Calculated properties

formula	space group	case	method	mean atomic volume [Å³/atom]	lab value
Mn₄Ir₂GaSi	P4̄m2	-	r2SCAN meta-GGA	13.4	-
Ba₃Nb₂S₇	I4/mmm	-	r2SCAN meta-GGA	24.9	-
UIr2	Fd-3m	-	r2SCAN meta-GGA	17.8	volume = 17.64 Å³/atom (diffraction)
Ca3Hg3Sb4	I-43d	-	r2SCAN meta-GGA	27.6	-
Hf₇C₅Cl₄	P3̄m1	-	DFT (PBEsol)	16.0	-
Cd₅ZnS₂Te₄	Cm	-1.5% isotropic strain within the (001) plane	PET-OMat-S (machine-learned potential)	30.9	-
Bi₃Se₄	R3̄m	-	optB86b-vdW	29.0	volume = 29.67 Å³/atom (diffraction)
Ti₂MoAu	Fm3̄m	-	r2SCAN meta-GGA	16.0	-
In2B2PAs3	Cm	-	r2SCAN meta-GGA	19.7	-
K₂LaAcS₄	P2/m	-	r2SCAN+rVV10	29.7	-
Sr2Mg12Pt7	P-6	-	r2SCAN meta-GGA	20.0	-
Pt2B	Pnma	-	r2SCAN meta-GGA	13.4	-